When Hf2Zr3In in #26 is calculated with r²SCAN, the energy above hull (E_hull) is 85 meV per atom, the cohesive energy is 5.48 eV/atom, the density of states at the Fermi level is 0.93 per eV per atom, the unenhanced Sommerfeld coefficient γ is 13.08 mJ/(mol K²), the ρ_calc is 9.07 g/cm³ and the formation enthalpy with spin-orbit coupling is -0.117 eV/atom.
We ran r²SCAN on WMoGe4 in #123 and found that its energy above hull (E_hull) is 86 meV per atom, its cohesive energy is 4.84 eV/atom, its density of states at the Fermi level is 0.17 per eV per atom, its unenhanced Sommerfeld coefficient γ is 2.34 mJ/(mol K²), its ρ_calc is 10.49 g/cm³ and its formation enthalpy with spin-orbit coupling is 0.025 eV/atom.
We ran r²SCAN+rVV10 on Sn4BiSbTe2 in P2/m and found that its energy above hull (E_hull) is 63 meV per atom, its cohesive energy is 3.11 eV/atom, its density of states at the Fermi level is 0.58 per eV per atom, its unenhanced Sommerfeld coefficient γ is 11.04 mJ/(mol K²), its ρ_calc is 7.26 g/cm³ and its formation enthalpy with spin-orbit coupling is -0.077 eV/atom.
We ran r²SCAN on Ca3Zn8Ga in #160 and found that its energy above hull (E_hull) is 124 meV per atom, its cohesive energy is 1.95 eV/atom, its density of states at the Fermi level is 0.38 per eV per atom, its unenhanced Sommerfeld coefficient γ is 10.8 mJ/(mol K²) and its ρ_calc is 5.30 g/cm³.
When Ti2WRh in P4/mmm is calculated with r²SCAN, the energy above hull (E_hull) is 52 meV per atom, the cohesive energy is 6.17 eV/atom, the density of states at the Fermi level is 0.55 per eV per atom, the unenhanced Sommerfeld coefficient γ is 5.20 mJ/(mol K²), the ρ_calc is 10.41 g/cm³ and the formation enthalpy with spin-orbit coupling is -0.467 eV/atom.
When KPu2Br8 in #2 is calculated with r²SCAN+rVV10, the energy above hull (E_hull) is 32 meV per atom, the cohesive energy is 3.61 eV/atom, the density of states at the Fermi level is 0.63 per eV per atom, the unenhanced Sommerfeld coefficient γ is 16.3 mJ/(mol K²), the ρ_calc is 5.05 g/cm³ and the formation enthalpy with spin-orbit coupling is -1.772 eV/atom.
We ran r²SCAN on Sc2NiAuC in #123 and found that its energy above hull (E_hull) is 13 meV per atom, its cohesive energy is 5.39 eV/atom, its density of states at the Fermi level is 0.63 per eV per atom, its unenhanced Sommerfeld coefficient γ is 7.40 mJ/(mol K²), its ρ_calc is 7.76 g/cm³ and its formation enthalpy with spin-orbit coupling is -0.653 eV/atom.
We ran r²SCAN on Ir2CuAl8 in #71 and found that its energy above hull (E_hull) is 93 meV per atom, its cohesive energy is 4.77 eV/atom, its density of states at the Fermi level is 0.18 per eV per atom, its unenhanced Sommerfeld coefficient γ is 4.6 mJ/(mol K²), its ρ_calc is 6.71 g/cm³ and its formation enthalpy with spin-orbit coupling is -0.498 eV/atom.
We ran r²SCAN on Sr2CuN2 in I4/mmm and found that its energy above hull (E_hull) is 42 meV per atom, its cohesive energy is 3.98 eV/atom, its density of states at the Fermi level is 0.43 per eV per atom, its unenhanced Sommerfeld coefficient γ is 5.05 mJ/(mol K²) and its ρ_calc is 4.85 g/cm³.
When BaSrPd4 in #216 is calculated with r²SCAN, the energy above hull (E_hull) is 15 meV per atom, the cohesive energy is 4.01 eV/atom, the density of states at the Fermi level is 0.26 per eV per atom, the unenhanced Sommerfeld coefficient γ is 3.72 mJ/(mol K²) and the ρ_calc is 8.64 g/cm³.
When Pd2SnP in #62 is calculated with r²SCAN, the energy above hull (E_hull) is 86 meV per atom, the cohesive energy is 4.14 eV/atom, the density of states at the Fermi level is 0.27 per eV per atom, the unenhanced Sommerfeld coefficient γ is 2.52 mJ/(mol K²), the ρ_calc is 8.47 g/cm³ and the formation enthalpy with spin-orbit coupling is -0.424 eV/atom.
When Pt4Cu7 in #1 is calculated with r²SCAN, the energy above hull (E_hull) is 41 meV per atom, the cohesive energy is 4.67 eV/atom, the density of states at the Fermi level is 0.41 per eV per atom, the unenhanced Sommerfeld coefficient γ is 10.7 mJ/(mol K²), the ρ_calc is 14.19 g/cm³ and the formation enthalpy with spin-orbit coupling is -0.121 eV/atom.
When Mn5SiC in #63 is calculated with r²SCAN, the energy above hull (E_hull) is 15 meV per atom, the cohesive energy is 4.24 eV/atom, the density of states at the Fermi level is 0.56 per eV per atom, the unenhanced Sommerfeld coefficient γ is 9.31 mJ/(mol K²) and the ρ_calc is 6.69 g/cm³. Experimentally, Mn5SiC (Cmc21) has a Sommerfeld coefficient of 83.3 mJ/(mol K²) (from 5 to 21 K, from the heat capacity, on a polycrystal) and a density of 6.67 g/cm³ (X-ray density, X-ray diffraction).
We ran r²SCAN on La2Au3GaAl4 in #115 and found that its energy above hull (E_hull) is 0.0 meV per atom, its cohesive energy is 4.33 eV/atom, its density of states at the Fermi level is 0.37 per eV per atom, its unenhanced Sommerfeld coefficient γ is 8.7 mJ/(mol K²), its ρ_calc is 8.41 g/cm³ and its formation enthalpy with spin-orbit coupling is -0.828 eV/atom.
We ran r²SCAN on Ca2YZrAs4 in #10 and found that its energy above hull (E_hull) is 58 meV per atom, its cohesive energy is 4.60 eV/atom, its density of states at the Fermi level is 0.33 per eV per atom, its unenhanced Sommerfeld coefficient γ is 6.16 mJ/(mol K²) and its ρ_calc is 4.77 g/cm³.
We ran r²SCAN+U on AgNiAuO4 in #74 and found that its energy above hull (E_hull) is 120 meV per atom, its density of states at the Fermi level is 0.38 per eV per atom, its unenhanced Sommerfeld coefficient γ is 6.30 mJ/(mol K²), its ρ_calc is 8.19 g/cm³ and its formation enthalpy with spin-orbit coupling is -0.440 eV/atom.
When Mn5Ni in #38 is calculated with r²SCAN, the energy above hull (E_hull) is 25 meV per atom, the cohesive energy is 3.54 eV/atom, the density of states at the Fermi level is 0.46 per eV per atom, the unenhanced Sommerfeld coefficient γ is 6.48 mJ/(mol K²) and the ρ_calc is 6.88 g/cm³.
When La4Bi3Te in I4/mmm is calculated with r²SCAN+rVV10, the energy above hull (E_hull) is 0.0 meV per atom, the cohesive energy is 4.85 eV/atom, the density of states at the Fermi level is 0.30 per eV per atom, the unenhanced Sommerfeld coefficient γ is 5.68 mJ/(mol K²), the ρ_calc is 7.62 g/cm³ and the formation enthalpy with spin-orbit coupling is -1.453 eV/atom.
When SrLa2Y in #160 is calculated with r²SCAN, the energy above hull (E_hull) is 84 meV per atom, the cohesive energy is 3.36 eV/atom, the density of states at the Fermi level is 0.92 per eV per atom, the unenhanced Sommerfeld coefficient γ is 8.72 mJ/(mol K²) and the ρ_calc is 4.62 g/cm³.
We ran r²SCAN on SrNi2Ga5 in #71 and found that its energy above hull (E_hull) is 29 meV per atom, its cohesive energy is 3.63 eV/atom, its density of states at the Fermi level is 0.26 per eV per atom, its unenhanced Sommerfeld coefficient γ is 4.88 mJ/(mol K²) and its ρ_calc is 6.70 g/cm³.
When La2NiAl10 in #139 is calculated with r²SCAN, the energy above hull (E_hull) is 5 meV per atom, the cohesive energy is 4.15 eV/atom, the density of states at the Fermi level is 0.26 per eV per atom, the unenhanced Sommerfeld coefficient γ is 7.9 mJ/(mol K²) and the ρ_calc is 3.95 g/cm³.
When CaMgIn2 in Pnma is calculated with r²SCAN, the energy above hull (E_hull) is 27 meV per atom, the cohesive energy is 2.57 eV/atom, the density of states at the Fermi level is 0.37 per eV per atom, the unenhanced Sommerfeld coefficient γ is 3.44 mJ/(mol K²) and the ρ_calc is 4.70 g/cm³.
When NbFeNi in #74 is calculated with r²SCAN, the energy above hull (E_hull) is 64 meV per atom, the cohesive energy is 5.33 eV/atom, the density of states at the Fermi level is 1.27 per eV per atom, the unenhanced Sommerfeld coefficient γ is 9.00 mJ/(mol K²) and the ρ_calc is 8.71 g/cm³.
We ran r²SCAN+rVV10 on La2PbSb in #63 and found that its energy above hull (E_hull) is 3 meV per atom, its cohesive energy is 4.74 eV/atom, its density of states at the Fermi level is 0.52 per eV per atom, its unenhanced Sommerfeld coefficient γ is 4.96 mJ/(mol K²), its ρ_calc is 7.38 g/cm³ and its formation enthalpy with spin-orbit coupling is -1.175 eV/atom.